Measured properties

compound	cell volume (experimental)
Mg (hcp, P63/mmc, 2 atoms per cell, 298 K)	46.48 Å³, or 23.24 Å³ per atom
CrGe (P213, Z = 4, single crystal, powder X-ray diffraction)	110.3 Å³, or 13.79 Å³ per atom
Sr (α, cF4, Fm-3m, 4 atoms per cell)	225.3 Å³, or 56.32 Å³ per atom
LiBr (Fm-3m, 8 atoms per cell, X-ray diffraction)	165.4 Å³, or 20.67 Å³ per atom
SrRuO3 (Pnma, 20 atoms per cell, 300 K, neutron powder diffraction)	242.3 Å³, or 12.11 Å³ per atom
KClF4 (KBrF4 type, I4/mcm, Z = 4)	417.8 Å³, or 17.41 Å³ per atom
YS (Fm-3m, 8 atoms per cell, diffraction)	165.2 Å³, or 20.65 Å³ per atom
MoO3 (Pnma, 16 atoms per cell, diffraction)	200 Å³, or 12.50 Å³ per atom
BAs (F-43m, 8 atoms per cell, powder X-ray diffraction)	109.2 Å³, or 13.65 Å³ per atom
C8H8INO4S (P-1, Z = 2, 296 K, diffraction)	542.8 Å³, or 11.80 Å³ per atom
CaMg5P3HCO16 (P-1, 54 atoms per cell, diffraction)	578.7 Å³, or 10.72 Å³ per atom
CoMnSb (C1, F-43m, Z = 4)	205.3 Å³, or 17.11 Å³ per atom
RbCl (Fm-3m, 8 atoms per cell)	281 Å³, or 35.13 Å³ per atom
TlYb (CsCl type, Pm-3m, Z = 1, 298 K)	56.01 Å³, or 28.00 Å³ per atom
Sn (diamond structure, Fd-3m, 8 atoms per cell)	273.2 Å³, or 34.15 Å³ per atom
CdNi (Fd-3m, Z = 48, diffraction)	1478 Å³, or 15.39 Å³ per atom
AuMg (CsCl type (B2), Pm-3m, 2 atoms per cell)	34.84 Å³, or 17.42 Å³ per atom
AgSnF6 (P-1, 8 atoms per cell, diffraction)	117.8 Å³, or 14.73 Å³ per atom
Ag3Sn2Ge3P6 (I-43m, Z = 4, diffraction)	1135 Å³, or 20.26 Å³ per atom
NpAgSeO5 (P21/c, Z = 4, 193 K, diffraction)	471 Å³, or 14.72 Å³ per atom
Tl2O3 (D5_3 (bixbyite type), Ia-3, Z = 16)	1181 Å³, or 14.76 Å³ per atom
C7H9 (P21/c, Z = 4, diffraction)	553.8 Å³, or 8.65 Å³ per atom
Mg3Sb2 (α, La2O3 type, P-3m1, 5 atoms per cell)	131.7 Å³, or 26.34 Å³ per atom
RhTe2 (C2, low temperature form, Pa-3, Z = 4)	267.2 Å³, or 22.27 Å³ per atom
Eu5Sn2As6 (Pbam, 26 atoms per cell, 150 K, diffraction)	719.6 Å³, or 27.68 Å³ per atom
SiC (6H, P63mc, Z = 6, 300 K)	124 Å³, or 10.33 Å³ per atom
YbRh2 (Fd-3m, 24 atoms per cell, powder X-ray diffraction)	410.5 Å³, or 17.10 Å³ per atom
Na2Mg(CO3)2 (R-3, hexagonal axes, Z = 3)	352.2 Å³, or 10.67 Å³ per atom
Na2CrCl4 (P21/c, 14 atoms per cell, diffraction)	317.7 Å³, or 22.69 Å³ per atom
PtTl (hexagonal, P6/mmm, 6 atoms per cell)	127.3 Å³, or 21.21 Å³ per atom
SrCrF4 (KBrF4 type, I4/mcm, 24 atoms per cell)	351.4 Å³, or 14.64 Å³ per atom
USb2 (Fe2As type, P4/nmm, 6 atoms per cell, x-ray diffraction)	159.5 Å³, or 26.59 Å³ per atom